Calculations on PtS in P4_2/m (+0.75% isotropic strain within the (001) plane) with r²SCAN yield a V/N of 17 Å³/atom. In the lab, unstrained PtS (P42/mmc) shows a volume of 18.36 Å³/atom (diffraction).
Calculations on Mn2CrO6 in P-31m with r²SCAN+U yield an enthalpy of formation of -1.9 eV atom⁻¹.
With r²SCAN, we obtain for BaRu(BO3)2 in R-3c a V/N of 12 Å³/atom.
Calculations on holes in CsLi2(NH2)3 in Cmcm with HSE06 + spin-orbit coupling yield a thermopower at 300 K for a doping level of 1e+18 cm⁻³ of 589 μV/K, a thermopower at 300 K for a doping level of 1e+19 cm⁻³ of 392 μV/K, a thermopower at 300 K for a doping level of 1e+20 cm⁻³ of 203 μV/K and a thermopower at 300 K for a doping level of 1e+21 cm⁻³ of 60 μV/K.